The electron affinity of cadmium is not positive, as its atom forms no stable anion.

Tables give the electron affinity of indium as 0.38 eV.

The electron affinity of the tin atom is 1.11 eV.

In the gas phase, antimony has an electron affinity of 1.05 eV as a free atom.

Tellurium has an electron affinity of 1.97 eV.

The electron affinity of iodine is 3.06 eV.